Simulation summary

r2SCAN predicts that Ba2SnOF6 (space group Cc) has a r2SCAN gap without the coupling of 4.92 eV.
r²SCAN+rVV10 with HSE06 band edges gives N at the Te position in orthorhombic CsErCdTe3 (space group Cmcm) (site 8f at 0 0.38 0.54) (remark: further charges may be stable; 4f levels left out) a transition level above valence band (+1/-1) of 0.28 eV and a transition level below conduction band (+1/-1) of 1.92 eV.
r2SCAN predicts that monoclinic SrAs2O6 (space group C2/c) has a mean Bader basin volume (Sr) of 17.5 Å³, a mean Bader basin volume (As) of 6.6 Å³ and a mean Bader basin volume (O) of 14.4 Å³.
r2SCAN predicts that the (110) facet of cubic UNi4Sn (space group F-43m) (terminated by a half layer of Ni over UNi2Sn) has a surface energy of 1.47 J/m2.
r²SCAN+U gives trigonal SrNiTeO6 (space group P312) (at 600 K) a median speed (heat carriers along the best direction) of 2.4 km/s and a median lifetime (heat carriers along the best direction) of 5.1 ps.
r2SCAN predicts that monoclinic Ca2YRhO6 (space group P2_1/c) has a site moments (Rh) of 0.94 μB.
r2SCAN gives orthorhombic Mg2CrN3 (space group Cmc2_1) a Curie temperature of 119 K, a mean field temperature of 250 K, a Curie Weiss temperature of 250 K, a magnon bandwidth of 235 meV, a spin wave stiffness of 187 meV Å² and an exchange stiffness of 1.1 pJ/m.
PET-MAD-S 1.6 (machine-learned potential) predicts that monoclinic BaN2 (barium pernitride) (space group C2/c) has a volume of 18.1 Å³/atom. Experiment gives it a volume of 18.37 Å³/atom (295 K, diffraction).
r2SCAN gives CaNi2AsP (space group I4mm) a width of hyperbolic range of 0.00 eV and a mean interband ε2 from 800 to 2500 nm of 22.
r2SCAN predicts that ZnBeS2 (space group Pna21) (remark: without LO-TO splitting) has a top optical phonon of 569 cm-1.
r²SCAN+rVV10 gives trigonal NiAgBi2 (space group P-3m1) a net moment of 0.00 μB/atom.
r²SCAN+rVV10 predicts that hexagonal Ba3V2S7 (space group P6_3) has an other spins edge below the valence band top of 0.76 eV and an other spins edge above the conduction band bottom of 0.27 eV.
r²SCAN+rVV10 gives rhombohedral LuBr3 (lutetium bromide) (space group R-3) an electrons per atom (filled shells, Lu 5d) of 1.8, an electrons per atom (filled shells, Lu 4f) of 14, a band centre from the valence band top (filled shells, Lu 4f) of -3.40 eV, an electrons per atom (filled shells, Br 4p) of 5.3 and a band centre from the valence band top (filled shells, Br 4p) of -1.43 eV.
r²SCAN+U gives tetragonal MgTaMoO6 (space group P4_2nm) a net moment of 0.11 μB/atom.
r²SCAN+rVV10 gives cubic Rb2SnI6 (rubidium hexaiodostannate) (space group Fm-3m) (remark: has imaginary modes) a most imaginary phonon frequency of -26 cm-1.
r2SCAN predicts that tetragonal BeGaBO4 (space group I-4) has a lattice thermal conductivity along a at 300 K by the Boltzmann equation in r2SCAN of 57.07 W/(m K), a lattice thermal conductivity along b at 300 K by the Boltzmann equation in r2SCAN of 57.07 W/(m K), a lattice thermal conductivity along c at 300 K by the Boltzmann equation in r2SCAN of 72.80 W/(m K), a free path beyond which half of the heat is carried at 300 K by the Boltzmann equation in r2SCAN of 248.4 nm, a mean lattice thermal conductivity with one isotope of each element at 300 K by the Boltzmann equation in r2SCAN of 64.39 W/(m K) and a share of the heat-carrying phonons' scattering that is by four-phonon collisions at 300 K by the Boltzmann equation in r2SCAN of 2.3 %.
HISS gives triclinic CuAgGa2Se2Te2 (space group P1) a computed smallest direct gap of 1.741 eV and a hole mass (harmonic mean over directions) of 0.281 m_e.
r2SCAN predicts that Ta6MoPt (space group I4/mmm) has a states at Fermi level with spin-orbit coupling of 0.56 per eV per atom.
HSE06 predicts that orthorhombic PtCo3 (space group Imm2) has a net moment of 1.59 μB/atom.
r2SCAN gives tetragonal MgZr3Mn2 (space group P4/mmm) a nearest neighbours (Zr–Mn) of 2.91 Å and a nearest neighbours (Mg–Mg) of 3.07 Å.
HSE06 predicts that the (10-10) surface of BaSb2O6 (space group P-31m) (ending in half a plane of BaO2 over Sb, from the bulk band edges) has a surface ionization energy of 7.74 eV.
r2SCAN gives monoclinic Sr2ZrSnO6 (space group P2_1/c) a field gradient Vzz (Sr) of -4.37 ×10²¹ V/m², a field gradient's asymmetry (Sr) of 0.55, a quadrupole coupling size (Sr) of 32.3 MHz, a highest NQR line (Sr) of 5.24 MHz, a field gradient Vzz (Zr) of 0.88 ×10²¹ V/m² and a field gradient's asymmetry (Zr) of 0.47.
mBEEF gives SrMgCoGa2 (space group P4/mmm) (spins ferromagnetic) (remark: doubtful: the average over energy may be far from the value at the Fermi level itself, and can even change the other way) a density of states within about 0.4 eV of the Fermi level of 0.389 states/eV per atom.
r²SCAN with HSE06's shift predicts that a-Ge36Se37Te27 (remark: a learned potential made the glass) has a refractive index at 1550 nm of 3.193.
r2SCAN predicts that Pt2Ti3Mo2N4 (space group P-3m1) has a volume of 11.3 Å³/atom.
r²SCAN+rVV10 predicts that monoclinic NbTe2 (space group C2/m) (at 600 K) (remark: metallic, and in good metals electrons carry most of the heat; by PBEsol + spin-orbit coupling, their part is 7.5 W/(m K) at 300 K; the lattice part leaves out scattering by electrons, so may be too high) has a lattice thermal conductivity (a) of 1.4 W/(m K), a lattice thermal conductivity (b) of 3.2 W/(m K) and a lattice thermal conductivity (c) of 1.9 W/(m K).
r2SCAN gives rhombohedral Sc2Ru3Zn (space group R-3m) a permittivity at 633 nm (ε1) of -7.8 and a permittivity at 633 nm (ε2) of 27.
r²SCAN+rVV10 predicts that trigonal PtS2 (0001) on a monoclinic Li3TaO4 (001) substrate has a work of separation of 0.411 J/m², a shortest distance across of 2.75 Å and an interface dipole of -0.107 eV.
r2SCAN gives double perovskite NaGdMgWO6 (at 600 K) a frequency below which heat is carried (50%) of 53 cm-1 and a frequency below which heat is carried (90%) of 157 cm-1.
r²SCAN+rVV10 with HSE06 band edges predicts that F-43m CdSe(100) on P-4m2 InGaAs2(001) [zincblende (100)], fit 4 (remark: not checked against measurements) has a valence offset (film less substrate) of -0.71 eV and a conduction offset (film less substrate) of 0.12 eV.
r2SCAN gives Pt4Ga3Al (space group R3) (remark: metallic, and in good metals electrons carry most of the heat) a bulk over shear modulus of 2.93, a longitudinal sound speed of 4.48 km/s, a transverse sound speed of 2.17 km/s, a mean sound speed of 2.44 km/s, a Debye temperature of 296 K and a minimum lattice thermal conductivity of 0.82 W/(m K).
r2SCAN gives monoclinic LaFeZn11 (space group C2/m) a nearest neighbours (Fe–Zn) of 2.52 Å, a nearest neighbours (Zn–Zn) of 2.52 Å and a nearest neighbours (La–Zn) of 3.19 Å.